First-principles data

formula & symmetry & system & theory & result & experimental value \\
\hline
CuLiO2 & R-3m & - & DFT-r2SCAN & net spin moment 0.00 Bohr magnetons per atom & - \\
face-centered cubic palladium & - & at 8 GPa & DFT-PBEsol & volume per atom 14.0 Å³/atom & Pd (Fm-3m) at ambient pressure: volume = 14.75 Å³/atom (diffraction) \\
AgScSeS & R3m & - & DFT-HSE06 & calculated lowest direct bandgap 2.76 eV; calculated density 4.87 g/cm3; E_hull (compound itself excluded from the hull) 5 meV/atom & - \\
TeO2 (tellurium dioxide) & P4_12_12 & - & DFT-r2SCAN & net spin moment 0.00 Bohr magnetons per atom & - \\
BiPtAc & P6_3mc & - & DFT-r2SCAN & net spin moment 0.00 Bohr magnetons per atom & - \\
Ga2BaTe4 & Cccm & - & r2SCAN+rVV10 & electron DOS mass 0.25 m_0; lightest principal electron mass 0.25 m_0; largest principal value of the conduction-band effective mass tensor 0.26 m_0; energy of the next band above the CBM at the same k-point, relative to the CBM 1.57 eV; DOS effective mass m_d* for holes 2.18 m_0; effective hole mass m_h* along the direction of smallest mass 0.67 m_0 & - \\
Bi2ScLi3 & I-42d & - & DFT-r2SCAN & calculated density 5.19 g/cm3; E_hull (compound itself excluded from the hull) 34 meV/atom; cohesion energy 2.89 eV/atom & - \\
RbCaCl3 (rubidium calcium chloride) & Pnma & - & DFT-HSE06 & calculated lowest direct bandgap 6.86 eV & - \\
CaLiBS3 & P-62c & - & r2SCAN+rVV10 & net spin moment 0.00 Bohr magnetons per atom & - \\
Al2RhLi & Fm-3m & - & LDA (VWN) & N(E) within ~0.2 eV of E_F 0.366 states/eV per atom; mean Fermi speed 8.138 10⁵ m/s & - \\
CuY2LiTe4 & P3m1 & - & r2SCAN+rVV10 & volume per atom 29.3 Å³/atom & - \\
w-boron nitride & P6_3mc & - & GW (G0W0 from PBE) & calculated min. direct gap 10.25 eV & BN (hexagonal (layered), P63/mmc): smallest direct gap = 6.42 eV (film, 300 K, photocurrent excitation spectroscopy) \\
In2Se2S & Cm & - & r2SCAN+rVV10 & net spin moment 0.00 Bohr magnetons per atom & - \\
TlScGd & P6_3/mmc & - & DFT-r2SCAN & calculated density 8.54 g/cm3; E_hull (compound itself excluded from the hull) 47 meV/atom; cohesion energy 3.71 eV/atom; D(E_F) 0.96 per eV per atom & - \\
AlCs2H5 & P4/mmm & - & mBJ & calculated difference between the lowest direct gap and the fundamental band gap in mBJ 0.32 eV & - \\
hcp cadmium & P6_3/mmc & - & PET-OMat-S (machine-learned potential) & wavenumber of the lowest-lying optical phonon at the Brillouin zone centre (negative if imaginary) 35.01 cm⁻¹ & - \\